With DFT-r2SCAN, we obtain for tetragonal Ga3Co4Ge in No. 123 a magnetic moment of 0.20 μB/atom.

With DFT-r2SCAN, we obtain for double perovskite lanthanum nickel manganite in No. 14 a largest atomic moment of 2.63 μB, a magnetisation of 0.50 T and a lead of parallel spins over the best other order of 28 meV per magnetic atom. Measurements on it find a net moment of 0.495 μB/atom (roughly, at 5 K, from the saturation magnetisation, on a polycrystal). Measurements on La2NiMnO6 (double perovskite) find an ordered moment of 3 μB (ceramic, for Mn, neutron diffraction).

With rVV10, we obtain for orthorhombic C3H3IO2 in No. 64 (at 1 GPa) a volume of 12.4 Å³/atom. Experimentally, C3H3IO2 (Cmce) at ambient pressure has a volume of 13.97 Å³/atom (213 K, diffraction).

With DFT-r2SCAN, we obtain for Ac3Re2O10 in C2/m a largest spin moment within a sphere of 0.16 μB.

With DFT-r2SCAN, we obtain for hexagonal Rh3SmSi2 in No. 191 a unscreened plasma energy of free electrons of 5.14 eV, a least unscreened plasma energy over polarisations of 2.90 eV, a lowest plasmon of 18.62 eV, a sunlight absorbed by an opaque piece of 39 %, a daylight through a 10 nm film of 26 % and a width of hyperbolic range of 0.21 eV.

With DFT-r2SCAN, we obtain for orthorhombic InAgCa in No. 44 an interband ε2 (3 eV) of 6.6 and an interband ε2 (5 eV) of 5.0.

Calculations on orthorhombic BiLi2K in No. 59 with PBEsol+D3(BJ) yield a formation energy of -0.51 eV/atom.

With DFT-r2SCAN, we obtain for MgPdPtSn in F-43m a nearest neighbours (Mg–Pd) of 2.79 Å, a nearest neighbours (Pd–Sn) of 2.79 Å and a nearest neighbours (Pt–Sn) of 2.79 Å.

Calculations on Ba2NiUO6 in Fm-3m with DFT-HSE06 yield a sizes of the largest moments within atomic spheres (Ni) of 1.71 μB and a sizes of the largest moments within atomic spheres (U) of 0.10 μB.

Calculations on orthorhombic Al2In3B3P8 in No. 16 (-1% biaxial strain in the (010) plane) with DFT-r2SCAN yield a volume of 18.3 Å³/atom.

Calculations on orthorhombic Tb2BaO4 in No. 62 with DFT-r2SCAN yield a volume of 15.8 Å³/atom.

Calculations on monoclinic Au4Rh2La3 in No. 12 with DFT-r2SCAN yield a plasma frequency of 2.96 eV, a rms Fermi velocity of 4.07 ×10⁵ m/s, a resistivity times mean free path of 24.1 ×10⁻¹⁶ Ω m², a lowest plasma frequency of 2.58 eV, a highest plasma frequency of 3.29 eV and a resistivity times mean free path along best axis of 20.2 ×10⁻¹⁶ Ω m².

With SOGGA, we obtain for tetragonal CdCaO2 in No. 129 a formation energy of -2.03 eV/atom.

With r2SCAN+rVV10, we obtain for monoclinic NiNb2Se2S4 in No. 12 a mean phonon frequency (Ni) of 204 cm-1, a mean phonon frequency (Nb) of 203 cm-1, a mean phonon frequency (Se) of 163 cm-1 and a mean phonon frequency (S) of 277 cm-1.

With DFT-r2SCAN, we obtain for an IrRh/a-Al2O3 gate stack (remark: a learned potential made the glass) a work function of the parted electrode of 4.858 eV and a unrelaxed work of separation of 1.401 J/m².

With r2SCAN+rVV10, we obtain for triclinic CeS4Cl4 in No. 2 a magnetisation of 0.023 T and a spin polarisation at Fermi level of 67 %.

With SG4, we obtain for RuCoPt2Al6 in P3m1 a density of states within about 0.2 eV of the Fermi level of 0.576 states/eV per atom.

Calculations on Rb2PbSi3O9 in P63/m with DFT-r2SCAN yield a field gradient Vzz (Rb) of 7.20 ×10²¹ V/m², a field gradient's asymmetry (Rb) of 0.00, a quadrupole coupling size (Rb) of 23.2 MHz, a highest NQR line (Rb) of 11.6 MHz, a field gradient Vzz (Pb) of -2.67 ×10²¹ V/m² and a field gradient's asymmetry (Pb) of 0.00.

With DFT-HSE06, we obtain for orthorhombic HgBeS2 in No. 26 a lowest optical phonon at the zone centre (negative if imaginary) of 32.51 cm⁻¹.

Calculations on a vacancy on the Sc sublattice (VSc) in monoclinic Sc2GeTe4 in No. 12 (in the growth that favours it most) with r2SCAN+rVV10 with HSE06 band edges (remark: further charges may be stable) yield a formation energy with Fermi level in mid gap of 0.11 eV.

With DFT-HSE06, we obtain for triclinic ordered AgInSe1.25S0.75 in No. 1 (-2% biaxial strain in the (001) plane) a calculated smallest direct gap of 1.359 eV, an energy relative to the unstrained cell of 4.780 meV/atom and a mean in-plane stress, positive in tension of -1.320 GPa.

With r2SCAN+rVV10, we obtain for CoPt3Se8 in R-3m a nearest neighbours (Co–Se) of 2.39 Å and a nearest neighbours (Pt–Se) of 2.49 Å.

Calculations on trigonal ZrGe2O6 in No. 162 with DFT-r2SCAN yield a distance to the next valence band of 0.00 eV.

Calculations on rhombohedral Ni3CdCs4F12 in No. 166 with r2SCAN+U yield a nearest neighbours (Ni–F) of 2.01 Å, a nearest neighbours (Cd–F) of 2.25 Å and a nearest neighbours (Cs–F) of 3.06 Å.